Calculated properties

r2SCAN+rVV10 gives ReOF$_3$ (P4$_2$/mnm) a states at the Fermi level of 0.25 per eV per atom. r2SCAN+rVV10 predicts that Ba3Au4Bi4 (Immm) has a mean Bader charge (Ba) of 1.33 e, a mean Bader charge (Au) of -0.77 e and a mean Bader charge (Bi) of -0.23 e. r²SCAN gives IrPbK$_3$O$_6$ (R$\bar{3}$c) a sizes of spin moments (with spin-orbit coupling, Ir) of 0.81 μB. GGA-PBEsol predicts that Al$_5$NiSc$_3$ (P$\bar{6}$2m) has a formation energy of -0.57 eV per atom. HSE gives ordered CsSn$_{0.5}$Ge$_{0.5}$I$_3$ (Fm$\bar{3}$m) a calculated band gap of 0.60 eV. As measured, CsSn0.5Ge0.5I3 (alloy, R3m) has a band gap of 1.5 eV (film, optical absorption). PET-OMat-S (machine-learned potential) predicts that VHfRu$_2$N$_4$ (R3m) has a bulk modulus of 232 GPa. r²SCAN predicts that the (20$\bar{1}$) surface of Mo$_2$As$_3$ (C2/m) (outermost layer a half layer of As, subsurface As and Mo) has a work function of 5.15 eV. r2SCAN with HSE06 band edges predicts that the Co$_3$Ba/a-ZrO$_2$ interface (remark: a learned potential made the glass; doubtful) has a hole barrier of 4.329 eV. r2SCAN+rVV10 gives YBaS$_2$F (P4/mmm) a field gradient Vzz (Ba) of -1.62 ×10²¹ V/m², a field gradient's asymmetry (Ba) of 0.00, a quadrupole coupling size (Ba) of 9.27 MHz, a highest NQR line (Ba) of 4.63 MHz, a field gradient Vzz (Y) of -3.73 ×10²¹ V/m² and a field gradient's asymmetry (Y) of 0.00. r²SCAN gives Ag4PdF5 (I4/m) a states at the Fermi level per eV per atom of its element (Ag 4d) of 0.038, a states at the Fermi level per eV per atom of its element (Pd 4d) of 0.25 and a states at the Fermi level per eV per atom of its element (F 2p) of 0.063. r2SCAN+rVV10 gives Sr8AuN4 (R-3m) a volume of 28.1 Å³ per atom. r²SCAN gives LuAgSe2 (P212121) a field gradient Vzz (Ag) of 6.77 ×10²¹ V/m², a field gradient's asymmetry (Ag) of 0.22, a field gradient Vzz (Lu) of 2.67 ×10²¹ V/m², a field gradient's asymmetry (Lu) of 0.83, a quadrupole coupling size (Lu) of 225 MHz and a highest NQR line (Lu) of 44.8 MHz. HSE predicts that a defect pair of the nitrogen interstitial and substitutional tin in Si (silicon) has a binding energy (positive if they attract) (Fermi level at the valence band's top) of 0.52 eV, a binding energy (positive if they attract) (Fermi level at mid-gap) of 0.45 eV, a binding energy (positive if they attract) (Fermi level at the conduction band's bottom) of 0.21 eV and a binding energy (positive if they attract) (between neutral defects) of 0.40 eV. r²SCAN gives AlNi$_6$Mo (P4/mmm) a mean Bader basin volume (Mo) of 12.6 Å³, a mean Bader basin volume (Ni) of 12.0 Å³ and a mean Bader basin volume (Al) of 5.4 Å³. r2SCAN+rVV10 gives 83ZnO·6.4Ga$_2$O$_3$·10.6WO$_3$ glass (remark: a learned potential made the glass; this method failed its lab check; its conductivities tend to be low) a Allen-Feldman thermal conductivity (600 K) of 0.804 W/(m K). AM05 predicts that L12 SnPt$_3$ (Pm$\bar{3}$m) has a calculated band gap of 0.00 eV. r²SCAN gives Sc2Mg3Co3 (P21/m) a volume of 17.7 Å³ per atom. r2SCAN+rVV10 gives FeDy6Sb2 (P-62m) a permittivity at 633 nm (ε1) of 0.91 and a permittivity at 633 nm (ε2) of 13. HSE06+SOC predicts that electron transport in Ga$_2$Te$_2$Se (Cc) has a Seebeck coefficient at 300 K (doping 1e+18 per cm³) of -387 μV/K, a Seebeck coefficient at 300 K (doping 1e+19 per cm³) of -200 μV/K, a Seebeck coefficient at 300 K (doping 1e+20 per cm³) of -110 μV/K and a Seebeck coefficient at 300 K (doping 1e+21 per cm³) of -66 μV/K. r²SCAN predicts that Pd6SnBi (P4/mmm) has a field gradient Vzz (Sn) of -2.10 ×10²¹ V/m², a field gradient's asymmetry (Sn) of 0.00, a field gradient Vzz (Bi) of 9.43 ×10²¹ V/m², a field gradient's asymmetry (Bi) of 0.00, a quadrupole coupling size (Bi) of 96.2 MHz and a highest NQR line (Bi) of 16.0 MHz. r2SCAN+U gives MnSb$_2$O$_4$ (P4$_2$/mbc) a quadrupole coupling size (Sb) of 501 MHz and a highest NQR line (Sb) of 150 MHz. r2SCAN+rVV10 gives MgSrBaAsP (Cmc2$_1$) a mean Bader charge (Ba) of 1.33 e, a mean Bader charge (Sr) of 1.38 e, a mean Bader charge (Mg) of 1.55 e, a mean Bader charge (As) of -2.11 e and a mean Bader charge (P) of -2.15 e. r²SCAN gives SnTlSbO$_6$ (P4$_2$nm) a distance to the next valence band of 0.00 eV. r2SCAN+rVV10 gives Im-3m Fe(110) on F-43m AlP(110) (remark: this method failed a lab check: work of separation) a work of separation of 2.91 J/m².